DFT results

## Mn3Pt4Cu in P4/mmm
DFT-LDA results
remark: not the ground state
electronic density of states near the Fermi level (within about 0.2 eV): 0.913 states/eV per atom
spin polarisation near the Fermi level: 16.37 %
maximum atom-resolved spin moment: 3.347 Bohr magnetons

## N₄Ta₂TiZr in No. 156
vdW-DF3-opt2 results
electronic density of states near the Fermi level (within about 0.2 eV): 0.363 states/eV per atom

## Al₂Ga₃N₃P₂ in No. 160
r2SCAN+SOC results
electronic density of states near the Fermi level (within about 0.2 eV): 0.056 states/eV per atom

## SiTiZr(001) surface in No. 139, 14.7 Å slab
r2SCAN+SOC results
electronic density of states near the Fermi level (within about 0.2 eV): 1.029 states/eV per atom

## GaLa₃Zn₂ in No. 123, biaxially strained by -0.75% in the (100) plane
BLYP results
electronic density of states near the Fermi level (within about 0.2 eV): 1.158 states/eV per atom
E_strain: 0.755 meV/atom
average in-plane stress (σxx + σyy)/2 (tensile > 0): -0.481 GPa

## Sn₂YZn₂(001) surface in No. 63, 6.5 Å slab
r²SCAN results
remark: doubtful
electronic density of states near the Fermi level (within about 0.2 eV): 0.601 states/eV per atom

## Cu₂La₂PSb in No. 187
r²SCAN results
electronic density of states near the Fermi level (within about 0.2 eV): 0.749 states/eV per atom
free-carrier plasma energy averaged over all directions: 3.054 eV
free-carrier plasma energy in the ab plane: 3.457 eV
ωp ∥ c: 2.021 eV
product of resistivity and electron mean free path, averaged over directions: 17.88 10⁻¹⁶ Ω m²
basal-plane ρλ: 14.75 10⁻¹⁶ Ω m²

## TiCrNiAl in F-43m, -2.4% uniaxial strain along [001]
AM05+SOC results
electronic density of states near the Fermi level (within about 0.2 eV): 1.774 states/eV per atom
maximum atom-resolved spin moment: 1.599 Bohr magnetons
maximum absolute local orbital moment: 0.020 Bohr magnetons

## Ag₃Zn in No. 139
r2SCAN+SOC results
electronic density of states near the Fermi level (within about 0.2 eV): 0.262 states/eV per atom
avg. Fermi velocity vF: 13.90 10⁵ m/s

## AuCaGaPd in No. 160
r2SCAN+SOC results
electronic density of states near the Fermi level (within about 0.2 eV): 0.418 states/eV per atom
avg. Fermi velocity vF: 7.673 10⁵ m/s

## SeSn₂Te in No. 31, keeping the Ge₂SeTe lattice
rev-vdW-DF2 results
electronic density of states near the Fermi level (within about 0.2 eV): 0.090 states/eV per atom

## lutetium monotelluride in No. 187
GGA-PBEsol results
electronic density of states near the Fermi level (within about 0.2 eV): 0.988 states/eV per atom
avg. Fermi velocity vF: 3.795 10⁵ m/s
Voigt–Reuss–Hill shear modulus: 42.95 GPa
polycrystalline Young's modulus (Hill): 106.9 GPa
elastic modulus C11: 101.9 GPa
elastic modulus C12: 43.53 GPa

## LiMoOP in No. 51
revTPSS results
electronic density of states near the Fermi level (within about 0.2 eV): 0.618 states/eV per atom

## La2NiAgZn in P21/m, (001) surface, 6.9 Å film
HSE results
electronic density of states near the Fermi level (within about 0.2 eV): 0.661 states/eV per atom

## PtSe₆TaTi in No. 8, at 0.5 GPa
TM results
electronic density of states near the Fermi level (within about 0.2 eV): 0.523 states/eV per atom

## Cu2GeS2Se in Imm2, -0.5% biaxial strain in the (001) plane
DFT-LDA results
electronic density of states near the Fermi level (within about 0.2 eV): 0.050 states/eV per atom
E_strain: 0.274 meV/atom
average in-plane stress (σxx + σyy)/2 (tensile > 0): -0.481 GPa

## Mo₄TaTi in No. 216
rev-vdW-DF2 results
electronic density of states near the Fermi level (within about 0.2 eV): 0.752 states/eV per atom

## Al₂Co₂FeRuTi₂ in No. 115
GGA-PBEsol results
electronic density of states near the Fermi level (within about 0.2 eV): 0.125 states/eV per atom
Voigt–Reuss–Hill shear modulus: 129.5 GPa
polycrystalline Young's modulus (Hill): 322.6 GPa
elastic modulus C11: 382.4 GPa
elastic modulus C12: 127.3 GPa
elastic modulus C13: 123.6 GPa

## BFe₆Ge₂ in No. 189
rMGGAC results
electronic density of states near the Fermi level (within about 0.2 eV): 0.434 states/eV per atom
spin polarisation near the Fermi level: -70.15 %
maximum atom-resolved spin moment: 2.569 Bohr magnetons

## ZrPd2In in Fm-3m
HSE results
electronic density of states near the Fermi level (within about 0.2 eV): 0.515 states/eV per atom
avg. Fermi velocity vF: 5.398 10⁵ m/s

## AlCuPt₂ in No. 10, +2% axial strain in the [001] direction
r²SCAN results
electronic density of states near the Fermi level (within about 0.2 eV): 0.447 states/eV per atom
avg. Fermi velocity vF: 5.536 10⁵ m/s
E_strain: 2.153 meV/atom
uniaxial stress σ (positive in tension): 2.603 GPa

## ScCoPtGa in F-43m
GGA-PBEsol results
electronic density of states near the Fermi level (within about 0.2 eV): 0.334 states/eV per atom
avg. Fermi velocity vF: 4.996 10⁵ m/s
spin polarisation near the Fermi level: 45.49 %
maximum atom-resolved spin moment: 0.993 Bohr magnetons

## Ag₃S₄Zr in No. 215
OFR2 results
electronic density of states near the Fermi level (within about 0.2 eV): 0.896 states/eV per atom

## InPdPt in No. 12
optB86b-vdW results
electronic density of states near the Fermi level (within about 0.2 eV): 0.328 states/eV per atom

## Cu₂HgLaSi in No. 107
HISS results
electronic density of states near the Fermi level (within about 0.2 eV): 0.369 states/eV per atom

## manganese aluminum boride MAB phase, -1% axial strain in the [100] direction
GGA-PBEsol results
electronic density of states near the Fermi level (within about 0.2 eV): 0.537 states/eV per atom
spin polarisation near the Fermi level: 21.88 %
maximum atom-resolved spin moment: 0.369 Bohr magnetons
E_strain: 1.068 meV/atom
uniaxial stress σ (positive in tension): -3.724 GPa
expt.: unstrained Mn2AlB2 (Cmmm): ordered moment = 0.71 μB (for Mn, at 1.6 K, by neutron diffraction)

## Ru₂Y₃Zn₄ in No. 12, biaxially strained by +2% in the (001) plane
GGA-PBEsol results
electronic density of states near the Fermi level (within about 0.2 eV): 0.577 states/eV per atom
E_strain: 5.716 meV/atom
average in-plane stress (σxx + σyy)/2 (tensile > 0): 2.475 GPa

## TaMoAs2 in Imm2, +2% biaxial strain in the (100) plane, other dimensions held
HSE results
electronic density of states near the Fermi level (within about 0.2 eV): 0.281 states/eV per atom
avg. Fermi velocity vF: 5.544 10⁵ m/s

## Ga₃LaMg₄ in No. 123
r2SCAN+SOC results
electronic density of states near the Fermi level (within about 0.2 eV): 0.348 states/eV per atom

## CoGe₂Ni₂Ti in No. 99, keeping the TiPdNi₂Ge₂ lattice
r²SCAN results
electronic density of states near the Fermi level (within about 0.2 eV): 0.590 states/eV per atom
spin polarisation near the Fermi level: -41.19 %
Voigt–Reuss–Hill shear modulus: 53.11 GPa
polycrystalline Young's modulus (Hill): 140.2 GPa
elastic modulus C11: 180.4 GPa
elastic modulus C12: 86.23 GPa

## TaFe2P2 in P-3m1
GGA-PBEsol results
electronic density of states near the Fermi level (within about 0.2 eV): 0.967 states/eV per atom

## AlAuF₆ in No. 148
WC results
remark: doubtful: a missing or small moment may come from starting with too little spin, or none
electronic density of states near the Fermi level (within about 0.2 eV): 1.285 states/eV per atom